Simulation summary

Formula & Space group & Functional & Least direct gap by evGW0 [eV] & measured \\
\hline
cubic BAs & F$\bar{4}$3m & evGW0 from r2SCAN & 4.38 & smallest direct gap 4.12 eV (zinc blende, 300 K, spectroscopic ellipsometry) \\